cubic barium fluoride (space group Fm-3m), biaxially strained by -3% in the (001) plane | PET-OMAD-S (machine-learned potential) | volume 18.9 Å³ per atom [measured: unstrained BaF2 (Fm-3m): volume 19.86 Å³/atom (diffraction)]
In(101)/SnSb<sub>2</sub>Te<sub>4</sub>(0001) junction | r²SCAN+rVV10 | shortest distance across 3.20 Å | interface dipole -0.306 eV
trigonal Ta<sub>3</sub>Te<sub>2</sub> (space group P-3m1) | r²SCAN+D4 | density 11.47 g/cm³ | states at Fermi level 0.537 per eV per atom
monoclinic Ca<sub>4</sub>IrSn (space group C2/c), 119Sn Mössbauer effect | r2SCAN meta-GGA | isomer shift against CaSnO3 or SnO2 (Sn) 1.92 mm/s | quadrupole splitting (Sn) -1.19 mm/s | field gradient Vzz (Sn) 14.4 ×10²¹ V/m² | field gradient's asymmetry (Sn) 0.03
rhombohedral HNaSe (space group R3m) | r2SCAN meta-GGA | energy above hull 0.0 meV/atom | cohesive energy 2.69 eV/atom | density 2.95 g/cm³
trigonal Br<sub>7</sub>Nb<sub>3</sub>Se (space group P3m1), T = 600 K | r²SCAN+rVV10 | median free path (heat carriers) 25 nm | median speed (heat carriers) 2.2 km/s | median lifetime (heat carriers) 8.8 ps
triclinic C<sub>16</sub>H<sub>18</sub>ClN<sub>3</sub>O (space group P-1) | r²SCAN+rVV10 | field gradient Vzz (O) -14.6 ×10²¹ V/m² | field gradient's asymmetry (O) 0.46 | quadrupole coupling size (O) 9.07 MHz | highest NQR line (O) 2.62 MHz | field gradient Vzz (Cl) 34.2 ×10²¹ V/m² | field gradient's asymmetry (Cl) 0.09
In3BN2P2 (space group P-4m2) | MACE-MPA-0 (machine-learned potential) | lowest optical phonon at the zone centre (negative if imaginary) 61.00 cm⁻¹
AgAu2Sn6 (space group C2/m) | r2SCAN meta-GGA | unscreened plasma energy of free electrons 4.22 eV | least unscreened plasma energy over polarisations 3.57 eV | lowest plasmon 12.64 eV | plasmonic quality −ε1/ε2 at 633 nm 0.50 | sunlight absorbed by an opaque piece 29 % | daylight through a 10 nm film 13 %
chalcopyrite zinc germanium nitride | r2SCAN meta-GGA | energy above hull 6 meV/atom | cohesive energy 4.06 eV/atom | density 6.09 g/cm³
rhombohedral silver antimony telluride | r²SCAN+rVV10 | density 7.24 g/cm³ | cohesive energy 2.84 eV/atom | states at Fermi level 0.246 per eV per atom [measured: AgSbTe2 (Fm-3m): density 7.12 g/cm³ (composition may be Ag19Sb29Te52)]
rhombohedral CuRh<sub>3</sub>Sr<sub>2</sub> (space group R-3m) | r2SCAN meta-GGA | elastic constant (C11) 172 GPa | elastic constant (C12) 89.1 GPa | elastic constant (C13) 61.7 GPa | elastic constant (C33) 142 GPa | elastic constant (C44) 33.5 GPa | elastic constant (C14) 4.2 GPa
tetragonal gallium(III) nitride (GaN) (space group P4<sub>2</sub>/mnm), T = 600 K | r2SCAN meta-GGA | frequency below which heat is carried (50%) 82 cm-1 | frequency below which heat is carried (90%) 209 cm-1
boron monoselenide (BSe), isolated sheet, 180°-twisted bilayer with Se in the hollow position | DFT-LDA | electron affinity 3.36 eV
Ge/Zn0.8125Cd0.0625Mg0.125Se on Ge(110) | HSE06+SOC (remark: this method failed a lab check: barrier for electrons) | electron barrier from the first layer into the second 0.029 eV
monoclinic Cu<sub>2</sub>F<sub>4</sub>Li (space group P2<sub>1</sub>/m) | r2SCAN meta-GGA | electron density of states mass 16 m_e | effective density of conduction states at 300 K 1.7e+21 per cm³ | distance to the next conduction band of its spin 1.15 eV | hole mass 26 m_e | hole density of states mass 26 m_e | effective density of valence states at 300 K 3.3e+21 per cm³
monoclinic titanium sesquisulfide (Ti<sub>2</sub>S<sub>3</sub>) (space group C2/c) | r2SCAN meta-GGA | mean Bader basin volume (Ti) 9.3 Å³ | mean Bader basin volume (S) 22.9 Å³
tetragonal AgSiSr (space group I-4m2) | r2SCAN meta-GGA | states at the Fermi level per eV per atom of its element (Sr 4d) 0.85 | states at the Fermi level per eV per atom of its element (Ag 4d) 0.061 | states at the Fermi level per eV per atom of its element (Si 3p) 0.81
cubic RuYZn<sub>4</sub> (space group F-43m) | rVV10 | lowest optical phonon at the zone centre (negative if imaginary) 92.28 cm⁻¹
monoclinic ordered YSb<sub>0.25</sub>As<sub>0.5</sub>P<sub>0.25</sub> (space group P2/m) | r²SCAN+rVV10 | nearest neighbours (Y–As) 2.87 Å | nearest neighbours (Y–P) 2.91 Å | nearest neighbours (Y–Sb) 3.00 Å
trigonal ordered Mg<sub>0.2</sub>Zn<sub>0.8</sub>S (space group P3m1), vacancy on the magnesium sublattice (V<sub>Mg</sub>), at (0, 0, 0) on Wyckoff site 1a, growth optimized to form this defect | r²SCAN with HSE06 band edges | formation energy with Fermi level in mid gap 1.19 eV
monoclinic AgPd<sub>2</sub>Sc<sub>2</sub> (space group C2/c) | r2SCAN meta-GGA | states at the Fermi level per eV per atom of its element (Sc 3d) 0.87 | states at the Fermi level per eV per atom of its element (Pd 4d) 0.14 | states at the Fermi level per eV per atom of its element (Ag 4d) 0.053
NaEuP4O12 (space group P21/c) | r²SCAN shifted to the HSE06 gap | onset of direct absorption at 1 per μm 3.62 eV | calculated onset above band gap 0.02 eV | onset of direct absorption at 10 per μm 4.51 eV | direct absorption at 589 nm 0.00 per μm | efficiency of an ideal solar cell 0.5 μm thick by direct absorption 0.8 %
InS(100)/GdScO<sub>3</sub>(100) junction | r²SCAN+rVV10 | work of separation 0.64 J/m² | shortest distance across 2.12 Å | interface dipole 1.15 eV